First-principles data

Task: estimate the PET-OMAD-S (machine-learned potential) result for tetragonal HgAlInSe4 (I-4).
Answer: mean linear thermal expansion coefficient at 300 K 7.187 10⁻⁶/K, mean Grüneisen parameter at 300 K 0.461, heat capacity at constant pressure at 300 K 165.27 J/(mol K) and entropy at 298.15 K 282.59 J/(mol K)

Task: estimate the r²SCAN result for Fe3Ti2Si (P-3m1).
Answer: mean linear thermal expansion coefficient at 300 K 6.485 10⁻⁶/K, mean Grüneisen parameter at 300 K 1.509 and heat capacity at constant pressure at 300 K 129.30 J/(mol K)

Q: What does r²SCAN give for Sc3BSn (Pm-3m)?
A: The mean linear thermal expansion coefficient at 300 K is 8.840 10⁻⁶/K, the mean Grüneisen parameter at 300 K is 1.307, the heat capacity at constant pressure at 300 K is 109.25 J/(mol K) and the entropy at 298.15 K is 136.50 J/(mol K).

Q: What does PET-OMAD-S (machine-learned potential) give for tetragonal CaMg2NBi (P4/mmm)?
A: The mean linear thermal expansion coefficient at 300 K is 16.50 10⁻⁶/K, the mean Grüneisen parameter at 300 K is 1.774, the heat capacity at constant pressure at 300 K is 114.70 J/(mol K) and the entropy at 298.15 K is 146.85 J/(mol K).

Q: What does GGA-PBEsol give for cubic Ca3MgTe4 (Pm-3m)?
A: The mean linear thermal expansion coefficient at 300 K is 21.72 10⁻⁶/K, the mean Grüneisen parameter at 300 K is 2.056, the heat capacity at constant pressure at 300 K is 200.80 J/(mol K) and the entropy at 298.15 K is 334.48 J/(mol K).

Task: estimate the GGA-PBEsol result for CoRh3Si8 (Pm-3m).
Answer: mean linear thermal expansion coefficient at 300 K 7.739 10⁻⁶/K, mean Grüneisen parameter at 300 K 1.552, heat capacity at constant pressure at 300 K 266.9 J/(mol K) and entropy at 298.15 K 295.3 J/(mol K)

Task: estimate the PET-OMAD-S (machine-learned potential) result for NaCl-type tin selenide (SnSe).
Answer: mean linear thermal expansion coefficient at 300 K 20.57 10⁻⁶/K, mean Grüneisen parameter at 300 K 2.169, heat capacity at constant pressure at 300 K 51.02 J/(mol K) and entropy at 298.15 K 95.92 J/(mol K)
In the lab, SnSe (Pnma) shows a heat capacity of 51.76 J/(mol K) (298.15 K, differential scanning calorimetry) and a standard entropy of 86.2 J/(mol K) (298 K).

Task: estimate the GGA-PBEsol result for hexagonal aluminum diboride (AlB2) (P6/mmm).
Answer: mean linear thermal expansion coefficient at 300 K 8.995 10⁻⁶/K, mean Grüneisen parameter at 300 K 1.623, heat capacity at constant pressure at 300 K 48.42 J/(mol K) and entropy at 298.15 K 36.09 J/(mol K)
Experimentally, AlB2 (P6/mmm) has a heat capacity of 43.64 J/(mol K) (298.15 K) and a standard entropy of 34.73 J/(mol K) (298.15 K).

Q: What does PET-OMAD-S (machine-learned potential) give for tetragonal ordered Ba0.5Ca0.5WO4 (I-4)?
A: The mean linear thermal expansion coefficient at 300 K is 14.51 10⁻⁶/K, the mean Grüneisen parameter at 300 K is 1.355, the heat capacity at constant pressure at 300 K is 118.02 J/(mol K) and the entropy at 298.15 K is 148.56 J/(mol K).

Task: estimate the GGA-PBEsol result for orthorhombic Sc2AlN3 (Pmmm).
Answer: mean linear thermal expansion coefficient at 300 K 10.83 10⁻⁶/K, mean Grüneisen parameter at 300 K 2.410, heat capacity at constant pressure at 300 K 114.36 J/(mol K) and entropy at 298.15 K 94.08 J/(mol K)

Task: estimate the PET-OMAD-S (machine-learned potential) result for L10 PdCu (P4/mmm).
Answer: mean linear thermal expansion coefficient at 300 K 14.20 10⁻⁶/K, mean Grüneisen parameter at 300 K 2.363, heat capacity at constant pressure at 300 K 48.78 J/(mol K) and entropy at 298.15 K 70.38 J/(mol K)

Q: What does r²SCAN give for CaCdV2O7 (C2)?
A: The mean linear thermal expansion coefficient at 300 K is 2.939 10⁻⁶/K, the mean Grüneisen parameter at 300 K is 0.342, the heat capacity at constant pressure at 300 K is 206.1 J/(mol K) and the entropy at 298.15 K is 236.4 J/(mol K).

Task: estimate the PET-OMAD-S (machine-learned potential) result for Ag2Al2SeS3 (C2).
Answer: mean linear thermal expansion coefficient at 300 K 3.885 10⁻⁶/K, mean Grüneisen parameter at 300 K 0.455, heat capacity at constant pressure at 300 K 178.64 J/(mol K) and entropy at 298.15 K 263.76 J/(mol K)

Q: What does GGA-PBEsol give for AlInSi2O7 (C2)?
A: The mean linear thermal expansion coefficient at 300 K is 3.287 10⁻⁶/K, the mean Grüneisen parameter at 300 K is 0.661, the heat capacity at constant pressure at 300 K is 181.3 J/(mol K), the entropy at 298.15 K is 166.4 J/(mol K), the mean electronic relative permittivity is 3.356 and the long-wavelength refractive index (mean over directions) is 1.832.

Q: What does r²SCAN give for orthorhombic Cu3TaSe2Te2 (Cmm2)?
A: The mean linear thermal expansion coefficient at 300 K is 13.68 10⁻⁶/K, the mean Grüneisen parameter at 300 K is 0.929, the heat capacity at constant pressure at 300 K is 193.04 J/(mol K) and the entropy at 298.15 K is 307.92 J/(mol K).

Q: What does GGA-PBEsol give for tetragonal ordered Zr0.5Ti0.5 (P4/mmm)?
A: The mean linear thermal expansion coefficient at 300 K is 7.875 10⁻⁶/K, the mean Grüneisen parameter at 300 K is 1.137, the heat capacity at constant pressure at 300 K is 25.38 J/(mol K) and the entropy at 298.15 K is 39.68 J/(mol K).

Q: What does PET-OMAD-S (machine-learned potential) give for orthorhombic ordered Sr0.5Ca0.5Ru2P2 (Cmmm)?
A: The mean linear thermal expansion coefficient at 300 K is 9.379 10⁻⁶/K, the mean Grüneisen parameter at 300 K is 0.732, the heat capacity at constant pressure at 300 K is 111.35 J/(mol K) and the entropy at 298.15 K is 134.35 J/(mol K).

Task: estimate the GGA-PBEsol result for cubic LaZn (Pm-3m).
Answer: mean linear thermal expansion coefficient at 300 K 11.46 10⁻⁶/K, mean Grüneisen parameter at 300 K 1.100, heat capacity at constant pressure at 300 K 50.96 J/(mol K) and entropy at 298.15 K 96.00 J/(mol K)

Q: What does PET-OMAD-S (machine-learned potential) give for L12 VIr3?
A: The mean linear thermal expansion coefficient at 300 K is 7.135 10⁻⁶/K, the mean Grüneisen parameter at 300 K is 2.405, the heat capacity at constant pressure at 300 K is 96.04 J/(mol K) and the entropy at 298.15 K is 131.32 J/(mol K).

Task: estimate the PET-OMAD-S (machine-learned potential) result for wurtzite aluminum nitride (AlN) (P6_3mc).
Answer: mean linear thermal expansion coefficient at 300 K 3.359 10⁻⁶/K, mean Grüneisen parameter at 300 K 0.799, heat capacity at constant pressure at 300 K 30.80 J/(mol K) and entropy at 298.15 K 21.12 J/(mol K)
When it is measured, the linear thermal expansion coefficient is 4.4 10⁻⁶/K (ceramic, approximate), the heat capacity is 30.6 J/(mol K) (ceramic) and the standard entropy is 5 cal/(mol K) (298 K).

Q: What does r²SCAN give for chalcopyrite AgGaSe2 (I-42d)?
A: The mean linear thermal expansion coefficient at 300 K is 6.697 10⁻⁶/K, the mean Grüneisen parameter at 300 K is 0.729, the heat capacity at constant pressure at 300 K is 95.64 J/(mol K) and the entropy at 298.15 K is 164.04 J/(mol K).
As measured, AgGaSe2 (I-42d) has a linear thermal expansion coefficient of 6.5 10⁻⁶/K (chalcopyrite, 301 K, average over axes, X-ray powder diffraction) and a standard entropy of 159.6 J/(mol K) (298 K, EMF).

Task: estimate the r²SCAN result for monoclinic ordered In0.5Ga0.5N (Cm).
Answer: mean linear thermal expansion coefficient at 300 K 3.734 10⁻⁶/K, mean Grüneisen parameter at 300 K 0.790, heat capacity at constant pressure at 300 K 37.40 J/(mol K) and entropy at 298.15 K 38.96 J/(mol K)

Task: estimate the r²SCAN result for monoclinic ordered MgGeAs1.5P0.5 (C2).
Answer: mean linear thermal expansion coefficient at 300 K 4.728 10⁻⁶/K, mean Grüneisen parameter at 300 K 0.566, heat capacity at constant pressure at 300 K 90.84 J/(mol K) and entropy at 298.15 K 120.84 J/(mol K)

Q: What does r²SCAN give for face-centered cubic platinum (Pt)?
A: The mean linear thermal expansion coefficient at 300 K is 9.150 10⁻⁶/K, the mean Grüneisen parameter at 300 K is 2.741, the heat capacity at constant pressure at 300 K is 25.91 J/(mol K) and the entropy at 298.15 K is 41.93 J/(mol K).
Measurements on it find a linear thermal expansion coefficient of 9 10⁻⁶/K (fcc, 293 K), a Grüneisen parameter of 2.54 (fcc), a heat capacity of 25.4 J/(mol K) (fcc) and a standard entropy of 41.8 J/(mol K) (fcc, 298 K).

Task: estimate the r²SCAN result for LaYP2 (P4/mmm).
Answer: mean linear thermal expansion coefficient at 300 K 9.243 10⁻⁶/K, mean Grüneisen parameter at 300 K 1.486, heat capacity at constant pressure at 300 K 94.48 J/(mol K) and entropy at 298.15 K 125.72 J/(mol K)

Task: estimate the GGA-PBEsol result for CoSn2 (Fm-3m).
Answer: mean linear thermal expansion coefficient at 300 K 13.07 10⁻⁶/K, mean Grüneisen parameter at 300 K 1.998, heat capacity at constant pressure at 300 K 74.67 J/(mol K) and entropy at 298.15 K 111.63 J/(mol K)

Task: estimate the PET-OMAD-S (machine-learned potential) result for hexagonal Ca3Mg (P6_3/mmc).
Answer: mean linear thermal expansion coefficient at 300 K 24.85 10⁻⁶/K, mean Grüneisen parameter at 300 K 1.302, heat capacity at constant pressure at 300 K 99.60 J/(mol K) and entropy at 298.15 K 161.44 J/(mol K)

Task: estimate the PET-OMAD-S (machine-learned potential) result for monoclinic ordered In0.75Ga0.25S (Pm).
Answer: mean linear thermal expansion coefficient at 300 K 4.327 10⁻⁶/K, mean Grüneisen parameter at 300 K 0.154, heat capacity at constant pressure at 300 K 46.28 J/(mol K) and entropy at 298.15 K 68.56 J/(mol K)

Task: estimate the GGA-PBEsol result for VWN2 (P-62m).
Answer: mean linear thermal expansion coefficient at 300 K 4.734 10⁻⁶/K, mean Grüneisen parameter at 300 K 1.671, heat capacity at constant pressure at 300 K 73.80 J/(mol K) and entropy at 298.15 K 59.84 J/(mol K)

Task: estimate the r²SCAN result for tetragonal Cu2InBSe4 (I-4).
Answer: mean linear thermal expansion coefficient at 300 K 9.861 10⁻⁶/K, mean Grüneisen parameter at 300 K 1.215, heat capacity at constant pressure at 300 K 183.44 J/(mol K) and entropy at 298.15 K 271.20 J/(mol K)

Task: estimate the r²SCAN result for tetragonal AgBS2 (I-42d).
Answer: mean linear thermal expansion coefficient at 300 K 6.982 10⁻⁶/K, mean Grüneisen parameter at 300 K 0.986, heat capacity at constant pressure at 300 K 81.24 J/(mol K) and entropy at 298.15 K 103.28 J/(mol K)

Task: estimate the GGA-PBEsol result for monoclinic CuRhO2 (C2/m).
Answer: mean linear thermal expansion coefficient at 300 K 4.046 10⁻⁶/K, mean Grüneisen parameter at 300 K 0.787, heat capacity at constant pressure at 300 K 74.76 J/(mol K) and entropy at 298.15 K 79.72 J/(mol K)